## zinc vanadium oxide Zn2VO4 (C2/m, No. 12)
HSE06 results
calculated least direct gap: 2.92 eV

## Tl2SnAs2S6 (P-3)
HSE06 results
calculated least direct gap: 1.80 eV
experiment: band gap = 1.68 eV (powder, diffuse reflectance)

## CdCu2GeSSe3 (Cm, No. 8)
r²SCAN results
calculated least direct gap: 0.30 eV

## Fe2O7P2 (P-1, No. 2)
GW (G0W0 from r2SCAN) results
calculated least direct gap: 4.25 eV
calculated band gap with spin-orbit coupling: 4.20 eV
quasiparticle weight at valence top: 0.69
quasiparticle weight at conduction bottom: 0.70

## CoPS (Pca21)
HSE06 results
calculated least direct gap: 2.55 eV
calculated band gap with spin-orbit coupling: 2.11 eV
experiment: CoPS (pyrite-type derivative, tetragonal): band gap = 0.4 eV (298 K)

## cesium cobalt fluoride Cs3CoF5 (I4/mcm, No. 140)
HSE06 results
calculated least direct gap: 5.33 eV

## AgB2O6Zr (C2/c, No. 15)
HSE06 results
calculated least direct gap: 1.87 eV

## ordered Hg0.2Cd0.8Te (R3m, No. 160)
HSE06+D3 results
calculated least direct gap: 1.13 eV
calculated band gap with spin-orbit coupling: 0.82 eV
density: 6.38 g/cm³
energy above competing phases: 2 meV/atom
experiment: Hg0.2Cd0.8Te (alloy, F-43m): band gap = 1.05 eV (300 K, optical transmission)

## CrMoO3 (R-3)
HSE06 results
calculated least direct gap: 2.60 eV
density: 6.28 g/cm³

## C9H10EuN3O9 (P-1, No. 2)
HSE06 results
calculated least direct gap: 2.42 eV

## In3PTe3 (Pmn2_1, No. 31)
HSE06 results
calculated least direct gap: 0.58 eV
calculated band gap with spin-orbit coupling: 0.52 eV
calculated least direct gap with spin-orbit coupling: 0.52 eV

## H10N4NiO8S2 (P-1, No. 2)
HSE06 results
calculated least direct gap: 5.58 eV

## MoO8P2Pb (C2/c, No. 15)
HSE06 results
calculated least direct gap: 1.89 eV

## CaYbBr4 (Cmmm)
HSE06 results
calculated least direct gap: 3.35 eV
calculated band gap with spin-orbit coupling: 2.71 eV
calculated least direct gap with spin-orbit coupling: 2.71 eV

## BeC4K2O8 (Pnma, No. 62)
HSE06 results
calculated least direct gap: 5.29 eV
calculated band gap with spin-orbit coupling: 5.29 eV

## C22H20N2O8 (P-1)
r2SCAN+rVV10 results
calculated least direct gap: 3.11 eV

## potassium lithium neptunium bromide KLiNp2Br8 (P-1, No. 2)
HSE06 results
calculated least direct gap: 3.18 eV

## BaPtS6 (P-1)
HSE06 results
calculated least direct gap: 2.41 eV
calculated band gap with spin-orbit coupling: 2.29 eV
calculated least direct gap with spin-orbit coupling: 2.40 eV

## MgZnSe2 (Pmc21)
GW (G0W0 from r2SCAN) results
calculated least direct gap: 3.60 eV
quasiparticle weight at valence top: 0.79
quasiparticle weight at conduction bottom: 0.82
calculated band gap with spin-orbit coupling: 3.48 eV
calculated least direct gap with spin-orbit coupling: 3.48 eV

## Ge3O12Sb4 (I-43d, No. 220)
HSEsol results
calculated least direct gap: 4.81 eV
calculated band gap with spin-orbit coupling: 4.76 eV
density: 5.22 g/cm³
energy above competing phases: 14 meV/atom

## AlGeNaO4 (Pnma, No. 62)
HSE06 results
calculated least direct gap: 5.20 eV
density: 4.68 g/cm³

## C6H8CaO7 (C2/m, No. 12)
HSE06 results
calculated least direct gap: 2.31 eV
calculated band gap with spin-orbit coupling: 2.31 eV

## ClOTi (Pmmn, No. 59)
r2SCAN+U+rVV10 results
calculated least direct gap: 1.46 eV
experiment: band gap = 1.8 eV (bulk)

## LiGdPdSn intermetallic (F-43m, No. 216)
HSE06 results
calculated least direct gap: 1.07 eV
calculated band gap with spin-orbit coupling: 0.44 eV